Simulation summary

[GGA-PBEsol] B2 RuZr [#221]: direction-averaged CLTE at room temperature = 6.309 ppm/K, average Grüneisen parameter at room temperature = 1.614, molar heat capacity at constant pressure and 300 K = 47.90 J/(mol K), entropy at 298.15 K = 63.04 J/(mol K)
[GGA-PBEsol] Pt3Rh [#221]: direction-averaged CLTE at room temperature = 8.042 ppm/K, average Grüneisen parameter at room temperature = 2.462, molar heat capacity at constant pressure and 300 K = 102.40 J/(mol K), entropy at 298.15 K = 151.96 J/(mol K)
[GGA-PBEsol] AlCdGaS4 [#82]: average high-frequency dielectric constant = 5.732, direction-averaged CLTE at room temperature = 7.487 ppm/K, average Grüneisen parameter at room temperature = 0.562, molar heat capacity at constant pressure and 300 K = 154.63 J/(mol K), entropy at 298.15 K = 201.95 J/(mol K), n∞ (orientational average) = 2.394
[GGA-PBE] Al2PSb [#115]: direction-averaged CLTE at room temperature = 4.658 ppm/K, average Grüneisen parameter at room temperature = 0.604, molar heat capacity at constant pressure and 300 K = 88.24 J/(mol K), entropy at 298.15 K = 109.88 J/(mol K)
[PET-OMAD-S (machine-learned potential)] B1 lanthanum monophosphide (LaP): direction-averaged CLTE at room temperature = 16.72 ppm/K, average Grüneisen parameter at room temperature = 2.297, molar heat capacity at constant pressure and 300 K = 49.56 J/(mol K), entropy at 298.15 K = 77.00 J/(mol K) [experiment: heat capacity = 44.36 J/(mol K) (single crystal, 300 K, relaxation calorimetry)]
[PET-OMAD-S (machine-learned potential)] chalcopyrite silver selenogallate (AgGaSe2): lowest Γ-point phonon frequency excluding acoustic modes (imaginary reported as negative) = 23.35 cm⁻¹, direction-averaged CLTE at room temperature = 7.436 ppm/K, average Grüneisen parameter at room temperature = 0.774, molar heat capacity at constant pressure and 300 K = 95.84 J/(mol K), entropy at 298.15 K = 164.92 J/(mol K) [experiment: linear thermal expansion coefficient = 6.5 10⁻⁶/K (chalcopyrite, 301 K, average over axes, X-ray powder diffraction), standard entropy = 159.6 J/(mol K) (298 K, EMF)]
[PBEsol, harmonic] AlB2BiO6 [#148]: upper bound over lower bound of the lowest phononic bandgap from DFT-PBEsol (taken as 1 without a gap) = 1.09, PBEsol zero-point energy = 97.5 meV per atom, S_vib (298 K, PBEsol) = 155 J/(mol K), harmonic Cv(298 K) from PBEsol = 157 J/(mol K)
[PBEsol, quasi-harmonic to first order, at constant pressure, with the electrons' part, if any] Er2Pd6Be [Fm-3m]: PBEsol specific heat at constant pressure at room temperature = 212.4 J/(mol K)
[PET-OMAD-S (machine-learned potential)] wurtzite indium monoarsenide (InAs) [#186]: lowest Γ-point phonon frequency excluding acoustic modes (imaginary reported as negative) = 41.06 cm⁻¹, direction-averaged CLTE at room temperature = 6.930 ppm/K, α⊥c(300 K) = 8.224 ppm/K, c-axis coefficient of thermal expansion (CTE) at room temperature = 4.341 ppm/K, average Grüneisen parameter at room temperature = 0.773, molar heat capacity at constant pressure and 300 K = 47.86 J/(mol K) [experiment: InAs (F-43m): linear thermal expansion coefficient = 4.52 10⁻⁶/K (300 K), Grüneisen parameter = 0.54 (298 K), heat capacity = 47.8 J/(mol K) (300 K); InAs (sphalerite, F-43m): linear thermal expansion coefficient = 4.7 10⁻⁶/K (300 K)]
[r2SCAN, quasi-harmonic to first order, at constant pressure, with the electrons' part, if any] Li2TmZn4 [P63/mmc]: r2SCAN isobaric heat capacity at room temperature = 167.3 J/(mol K)
[PET-OMAD-S (machine-learned potential)] AgAl3 [#123]: entropy at 298.15 K = 124.36 J/(mol K)
[GGA-PBEsol] As3In4Sb [#156]: entropy at 298.15 K = 328.08 J/(mol K)
[PBEsol, quasi-harmonic to first order, at constant pressure, with the electrons' part, if any] AsLi2Na [#225]: PBEsol specific heat at constant pressure at room temperature = 94.0 J/(mol K)
[a learned potential, harmonic, at constant volume, on a structure that the potential relaxed and DFT didn't] lithium tetrahydridoborate (LiBH4) [#198]: harmonic phonon heat capacity at 298 K calculated with a machine-learned potential = 69.6 J/(mol K) [experiment: LiBH4 (Pnma): heat capacity = 82.6 J/(mol K) (298 K)]
[PBEsol, harmonic, at constant volume] O6PdRa2Zr [#225]: harmonic Cv(298 K) from PBEsol = 205 J/(mol K)
[a learned potential, quasi-harmonic to first order, at constant pressure, on a structure that the potential relaxed and DFT didn't] AsB2Ir5Mg2 [#127]: constant-pressure heat capacity at room temperature from a machine-learning potential = 221 J/(mol K)
[PET-OMat, harmonic, at constant volume, on a structure that the potential relaxed and DFT didn't] H3TaTi [#129], element: H: harmonic phonon heat capacity at 298 K calculated with a machine-learned potential = 54.5 J/(mol K)
[r2SCAN+D4, harmonic, at constant volume] Cl4O3Ta2 [#12]: harmonic phonon specific heat Cph at 298 K using the r2SCAN functional = 189.9 J/(mol K)
[PET-OMAD-S (machine-learned potential)] AlB2-type niobium diboride (NbB2) [#191]: direction-averaged CLTE at room temperature = 8.344 ppm/K, average Grüneisen parameter at room temperature = 2.069, molar heat capacity at constant pressure and 300 K = 50.73 J/(mol K), entropy at 298.15 K = 40.71 J/(mol K) [experiment: linear thermal expansion coefficient = 8.2 10⁻⁶/K, heat capacity = 48 J/(mol K) (hexagonal), standard entropy = 37.7 J/(mol K) (298 K)]
[PET-OMAD-S (machine-learned potential)] Pd3Ru [#221]: direction-averaged CLTE at room temperature = 11.28 ppm/K, average Grüneisen parameter at room temperature = 2.726, molar heat capacity at constant pressure and 300 K = 97.48 J/(mol K), entropy at 298.15 K = 133.44 J/(mol K)
[GGA-PBEsol] villiaumite (sodium fluoride) (NaF): direction-averaged CLTE at room temperature = 32.21 ppm/K, average Grüneisen parameter at room temperature = 1.573, molar heat capacity at constant pressure and 300 K = 47.32 J/(mol K), entropy at 298.15 K = 51.74 J/(mol K) [experiment: linear thermal expansion coefficient = 33 10⁻⁶/K (single crystal), Grüneisen parameter = 1.51 (298 K), heat capacity = 46.8 J/(mol K) (298 K), standard entropy = 51.5 J/(mol K) (298.15 K)]
[PBEsol+DMFT at 600 K with a fixed double counting] ScSe4Ti2 [#12], double counting: fixed, kelvin: 600: magnetic-ion contribution to the states at the poorer edge of the DMFT gap (0 if there is no gap or a wide band sets it) = 0.0 %, electronic heat capacity coefficient by DMFT = 28.0 mJ/(mol K²)
[r2SCAN+rVV10, harmonic] BaLiSb [#194], element: Ba: upper edge divided by lower edge of the lowest-frequency gap in the r2SCAN phonon spectrum (set to 1 without a gap) = 1.7, E_ZPE (r2SCAN) = 28.4 meV per atom, r²SCAN-calculated S_vib at 298 K = 118.2 J/(mol K), Ba phonon band center from r2SCAN = 76 cm⁻¹, r²SCAN average force constant of barium = 54 N/m, r2SCAN rms vibrational amplitude of Ba per Cartesian direction at 0 K = 0.0423 Å
[GGA-PBEsol] hexagonal vanadium disilicide (VSi2): lowest Γ-point phonon frequency excluding acoustic modes (imaginary reported as negative) = 156.4 cm⁻¹, direction-averaged CLTE at room temperature = 7.656 ppm/K, average Grüneisen parameter at room temperature = 1.530, molar heat capacity at constant pressure and 300 K = 63.90 J/(mol K), entropy at 298.15 K = 55.83 J/(mol K) [experiment: linear thermal expansion coefficient = 11.2 10⁻⁶/K (298 K), heat capacity = 63.45 J/(mol K) (298.15 K), standard entropy = 14 cal/(mol K) (298 K)]